Calculated properties

Calculations on hole carriers in Bi$_{2}$Ca$_{2}$Ba in P$\bar{3}$m1, No. 164 with HSE06+SOC yield a Seebeck coefficient at 300 K (doping 1e+18 per cm³) of 429 μV/K, a Seebeck coefficient at 300 K (doping 1e+19 per cm³) of 244 μV/K, a Seebeck coefficient at 300 K (doping 1e+20 per cm³) of 113 μV/K and a Seebeck coefficient at 300 K (doping 1e+21 per cm³) of 64 μV/K. Calculations on albertiniite (FeSO$_{3}$·3H$_{2}$O) with r2SCAN+U+rVV10 shifted to the HSE06 gap yield a refractive index at long wavelengths of 1.65, an electronic permittivity of 2.73, a refractive index at 589 nm of 1.67, a birefringence at long wavelengths of 0.026, a birefringence at 589 nm of 0.027 and a Abbe number of 48. With r2SCAN+rVV10 shifted to the HSE06 gap, we obtain for C$_{12}$H$_{12}$O$_{6}$P$_{2}$ in P2$_{1}$/c, No. 14 an onset of direct absorption at 1 per μm of 4.00 eV, a calculated onset above band gap of 0.17 eV, an onset of direct absorption at 10 per μm of 4.04 eV, a direct absorption at 589 nm of 0.00 per μm and an efficiency of an ideal solar cell 0.5 μm thick by direct absorption of 0.0 %. Calculations on Si replacing Zn neighboring Sn replacing Zn in B4 zinc oxide with HSE (remark: Si_Zn–Sn_Zn(+4) may not be converged) yield a metastable transition level above valence band (+4/+3) of 1.72 eV and a metastable transition level below conduction band (+4/+3) of 0.81 eV. With r2SCAN+D3, we obtain for carbon in Fd$\bar{3}$m, No. 227 a calculated least direct gap of 5.91 eV. Experimentally, it has a smallest direct gap of 7.12 eV (diamond, onset of direct absorption, natural diamond, optical absorption). With r2SCAN+rVV10, we obtain for the (10$\bar{1}$0) InZnCa surface in P$\bar{6}$2m, No. 189 (6.3 Å film) (remark: doubtful) a density of states within about 0.2 eV of the Fermi level of 0.793 states/eV per atom. Calculations on CuCaGe$_{2}$O$_{6}$ in C2/c, No. 15 with r2SCAN+U yield a density of 4.79 g/cm³ and an energy above competing phases of 34 meV/atom. Calculations on La$_{5}$Si$_{3}$ in I4/mcm, No. 140 with revTPSS yield a volume of 27.2 Å³/atom. When it is measured, the volume is 28.05 Å³/atom (diffraction). With r²SCAN, we obtain for Al$_{2}$Au$_{2}$Cu$_{5}$ in C2/m, No. 12 an absorption of a small sphere in water (400 to 700 nm) of 26 μm²/μm³ and an absorption of a small sphere in water (700 to 1350 nm) of 3.3 μm²/μm³. With HSE, we obtain for Ho2O3 in P-3m1 (remark: 4f levels left out) a calculated least direct gap of 5.94 eV. When Ho2O3 (Ia-3) is measured, the band gap is 5.42 eV. With LDA, we obtain for C$_{3}$H$_{5}$N$_{3}$O$_{8}$ in Cmc2$_{1}$, No. 36 a volume of 9.2 Å³/atom. In experiments on it, the volume is 10.48 Å³/atom (293 K, diffraction). Calculations on VTlK$_{2}$Se$_{4}$ in I$\bar{4}$2m, No. 121 (-2% uniaxial strain along [001]) with GGA-PBEsol yield a lowest optical phonon at the zone centre (negative if imaginary) of 40.55 cm⁻¹. With r2SCAN+rVV10 with HSE06 band edges, we obtain for F replacing S in Cd$_{2}$HgSe$_{2}$S in Cmc2$_{1}$, No. 36 (remark: further charges may be stable) a transition level above valence band (+1/-1) of 1.16 eV and a transition level below conduction band (+1/-1) of 0.04 eV. With HSE06+SOC, we obtain for conduction-band electrons in Sr$_{2}$GeTe$_{2}$S$_{2}$ in P2$_{1}$/m, No. 11 a highest power factor over relaxation time (300 K) of 5.8 ×10¹⁰ W/(m K² s), a highest power factor over relaxation time (600 K) of 19 ×10¹⁰ W/(m K² s) and a highest power factor over relaxation time (900 K) of 35 ×10¹⁰ W/(m K² s). Calculations on a self-trapped hole (STH) in alpha-quartz-type boron arsenate with r²SCAN yield a trapping energy of 0.77 eV, a level above valence band of 2.06 eV, a distortion energy of 1.29 eV and a hopping barrier of 0.37 eV. Calculations on monoclinic Np2ScNa3Se6 in #12 with r2SCAN+rVV10 yield a mean Bader charge (Na) of 0.86 e, a mean Bader charge (Sc) of 1.81 e, a mean Bader charge (Np) of 1.78 e and a mean Bader charge (Se) of -1.33 e. Calculations on SiO2 in C2221 with r²SCAN yield a powder d of 0.14 pm/V, a largest d with pump and harmonic polarised alike of 0.19 pm/V and a Miller ratio of 0.093 pm/V. Calculations on W$_{2}$O$_{11}$P$_{2}$ in Pnma, No. 62 with r²SCAN yield a distance to the next valence band of 0.00 eV. With r²SCAN, we obtain for PdNiFe$_{2}$N in P4/mmm, No. 123 a colour CIELAB (L*) of 75, a colour CIELAB (a*) of 0.00, a colour CIELAB (b*) of 1 and a colour CIELAB (C*) of 1. With r2SCAN+rVV10 shifted to the HSE06 gap, we obtain for Np$_{2}$UTl$_{3}$S$_{6}$ in C2/m, No. 12 a calculated onset above band gap of 0.06 eV, an onset of direct absorption at 10 per μm of 1.18 eV, a direct absorption at 589 nm of 19 per μm and an efficiency of an ideal solar cell 0.5 μm thick by direct absorption of 31.1 %. With r2SCAN+rVV10, we obtain for rucklidgeite (PbBi2Te4) in R-3m a formation energy of -0.33 eV/atom. In experiments on it, the formation enthalpy is -168.5 kJ/mol (298 K). Calculations on Li3AgSe2 in Ibam with HSE yield a calculated band gap of 3.15 eV. With r²SCAN, we obtain for TiSc$_{2}$O$_{5}$ in Cmc2$_{1}$, No. 36 a formation energy of -3.68 eV/atom. With r²SCAN, we obtain for SnSbF$_{5}$ in Cc, No. 9 an energy above hull of 33 meV/atom, a cohesive energy of 3.88 eV/atom, a density of 4.68 g/cm³ and a formation energy with spin-orbit coupling of -2.409 eV/atom.